Calculated properties

CaCl2 (Pbcn) | first-order quasi-harmonic phonons in HSE06 (with r2SCAN's k-mesh correction) | HSE06 bulk modulus (Reuss average) at 300 K: 28.6 GPa | mean αL (HSE06, 300–1000 K): 15.0 ×10⁻⁶ K⁻¹ | mean linear thermal expansivity αV/3 at 300 K from HSE06: 14.2 ×10⁻⁶ K⁻¹ | Grüneisen γ (300 K, HSE06): 0.90 | HSE06 isobaric heat capacity at 300 K: 72.0 J/(mol K) | thermal pressure coefficient γV at 300 K calculated with HSE06: 1.25 MPa/K [experimental value: CaCl2 (Pnnm): linear thermal expansion coefficient = 22.3 10⁻⁶/K (300 to 463 K); CaCl2 (orthorhombic C35, Pnnm): heat capacity = 72.61 J/(mol K) (298 K)]
α-CaF2 | first-order quasi-harmonic phonons in HSE06 (with r2SCAN's k-mesh correction) | HSE06 bulk modulus (Reuss average) at 300 K: 76.4 GPa | mean linear thermal expansivity αV/3 at 300 K from HSE06: 20.7 ×10⁻⁶ K⁻¹ | Grüneisen γ (300 K, HSE06): 1.87 | HSE06 isobaric heat capacity at 300 K: 68.4 J/(mol K) | thermal pressure coefficient γV at 300 K calculated with HSE06: 4.97 MPa/K | mean atomic volume at 300 K from the HSE06 hybrid functional with lattice vibrations included: 13.94 A^3/atom [experimental value: bulk modulus = 88 GPa (cubic, polycrystal, 293 K), linear thermal expansion coefficient = 18.7 10⁻⁶/K, Grüneisen parameter = 1.74 (from thermal expansion, bulk modulus and specific heat, thermoelastic data), heat capacity = 66.9 J/(mol K) (fluorite, 298 K), volume = 13.50 Å³/atom (100 K, diffraction)]
Sc4Y2Si6O21 (C2) | first-order quasi-harmonic phonons in HSE06 (with r2SCAN's k-mesh correction) | HSE06 bulk modulus (Reuss average) at 300 K: 157.0 GPa | mean αL (HSE06, 300–1000 K): 4.3 ×10⁻⁶ K⁻¹ | mean linear thermal expansivity αV/3 at 300 K from HSE06: 3.0 ×10⁻⁶ K⁻¹ | Grüneisen γ (300 K, HSE06): 0.62 | HSE06 isobaric heat capacity at 300 K: 554 J/(mol K) | thermal pressure coefficient γV at 300 K calculated with HSE06: 1.43 MPa/K
CdMg2O3 (P-3m1) | first-order quasi-harmonic phonons in HSE06 (with r2SCAN's k-mesh correction) | HSE06 bulk modulus (Reuss average) at 300 K: 147.8 GPa | mean αL (HSE06, 300–1000 K): 14.0 ×10⁻⁶ K⁻¹ | mean linear thermal expansivity αV/3 at 300 K from HSE06: 12.1 ×10⁻⁶ K⁻¹ | Grüneisen γ (300 K, HSE06): 1.75 | HSE06 isobaric heat capacity at 300 K: 123.0 J/(mol K) | thermal pressure coefficient γV at 300 K calculated with HSE06: 5.49 MPa/K
cubic La2O3 | first-order quasi-harmonic phonons in HSE06 (with r2SCAN's k-mesh correction) | HSE06 bulk modulus (Reuss average) at 300 K: 115.6 GPa | mean αL (HSE06, 300–1000 K): 8.8 ×10⁻⁶ K⁻¹ | mean linear thermal expansivity αV/3 at 300 K from HSE06: 7.9 ×10⁻⁶ K⁻¹ | Grüneisen γ (300 K, HSE06): 1.43 | HSE06 isobaric heat capacity at 300 K: 109.0 J/(mol K) | thermal pressure coefficient γV at 300 K calculated with HSE06: 2.79 MPa/K [experimental value: La2O3 (A-type hexagonal, P-3m1): bulk modulus = 113 GPa; La2O3 (P-3m1): linear thermal expansion coefficient = 12.01 10⁻⁶/K (300 to 1273 K), heat capacity = 108.8 J/(mol K) (298.15 K, evaluated compilation)]
Si3PON5 (P2_1) | first-order quasi-harmonic phonons in HSE06 (with r2SCAN's k-mesh correction) | HSE06 bulk modulus (Reuss average) at 300 K: 147.8 GPa | mean αL (HSE06, 300–1000 K): 2.5 ×10⁻⁶ K⁻¹ | mean linear thermal expansivity αV/3 at 300 K from HSE06: 1.1 ×10⁻⁶ K⁻¹ | Grüneisen γ (300 K, HSE06): 0.25 | HSE06 isobaric heat capacity at 300 K: 134 J/(mol K) | thermal pressure coefficient γV at 300 K calculated with HSE06: 0.47 MPa/K
ZnSc2O4 (Fd-3m) | first-order quasi-harmonic phonons in HSE06 (with r2SCAN's k-mesh correction) | HSE06 bulk modulus (Reuss average) at 300 K: 157.4 GPa | mean αL (HSE06, 300–1000 K): 8.7 ×10⁻⁶ K⁻¹ | mean linear thermal expansivity αV/3 at 300 K from HSE06: 7.3 ×10⁻⁶ K⁻¹ | Grüneisen γ (300 K, HSE06): 1.30 | HSE06 isobaric heat capacity at 300 K: 135.8 J/(mol K) | thermal pressure coefficient γV at 300 K calculated with HSE06: 3.47 MPa/K
LiBC (P6_3/mmc) | first-order quasi-harmonic phonons in HSE06 (with r2SCAN's k-mesh correction) | HSE06 bulk modulus (Reuss average) at 300 K: 122.8 GPa | mean αL (HSE06, 300–1000 K): 12.4 ×10⁻⁶ K⁻¹ | mean linear thermal expansivity αV/3 at 300 K from HSE06: 9.4 ×10⁻⁶ K⁻¹ | Grüneisen γ (300 K, HSE06): 1.22 | HSE06 isobaric heat capacity at 300 K: 39.9 J/(mol K) | thermal pressure coefficient γV at 300 K calculated with HSE06: 3.49 MPa/K
La3GaO6 (Cmc21) | first-order quasi-harmonic phonons in HSE06 (with r2SCAN's k-mesh correction) | HSE06 bulk modulus (Reuss average) at 300 K: 114.8 GPa | mean αL (HSE06, 300–1000 K): 10.9 ×10⁻⁶ K⁻¹ | mean linear thermal expansivity αV/3 at 300 K from HSE06: 10.0 ×10⁻⁶ K⁻¹ | Grüneisen γ (300 K, HSE06): 1.63 | HSE06 isobaric heat capacity at 300 K: 210 J/(mol K) | thermal pressure coefficient γV at 300 K calculated with HSE06: 3.53 MPa/K